First-principles data

Within WC, L12 Fe3Ge is found to have a net spin moment of 1.61 Bohr magnetons per atom. When it is measured, the saturation moment per atom is 1.65 μB (cubic L1_2 (ε1), 0 K).

PtRhTa2 (I4/mmm) was studied in r2SCAN, where its 5d orbital population per Ta atom (occupied states) equals 4.0, its normalized first moment of the occupied Ta 5d projected density of states about EF equals -2.67 eV, its 4d orbital population per Rh atom (occupied states) equals 8.2, its normalized first moment of the occupied Rh 4d projected density of states about EF equals -3.11 eV, its 5d orbital population per Pt atom (occupied states) equals 8.8 and its normalized first moment of the occupied Pt 5d projected density of states about EF equals -4.36 eV.

Within r2SCAN+rVV10, C10H4CuN5O2 (P-1) is found to have a mass per unit volume of 1.91 g/cc.

Within r2SCAN, Sc2O2S (scandium oxysulphide) (P63/mmc) is found to have a Sc–O nearest-neighbor distance of 2.10 Å and a Sc–S nearest-neighbor distance of 2.72 Å.

Within r2SCAN, ReSrO3 (C2/m) is found to have a hull distance of 0.0 meV atom⁻¹, a cohesive energy per atom of 5.95 eV atom⁻¹, a mass per unit volume of 6.98 g/cc and a SOC-corrected formation energy of -2.361 eV atom⁻¹.

Within MACE-MPA-0 (machine-learned potential), alpha-Ga4GeO8 (-1.5% [010] uniaxial strain) is found to have a V/N of 11.2 A^3/atom. Measurements on unstrained Ga4GeO8 (C2/m) find a volume of 10.84 Å³/atom (diffraction).

Within r2SCAN+rVV10, a bilayer of ZrCl2 (remark: this method failed a lab check: normal stiffness) is found to have a kn of 58.7 GPa/nm.

CaCrO4 (I41/amd) was studied in HSE06+D3, where its calculated minimum direct band gap equals 3.82 eV, its mass per unit volume equals 3.24 g/cc and its energy relative to competing phases equals -80 meV atom⁻¹. Experimentally, it has a density of 3.22 g/cm³ (293 K).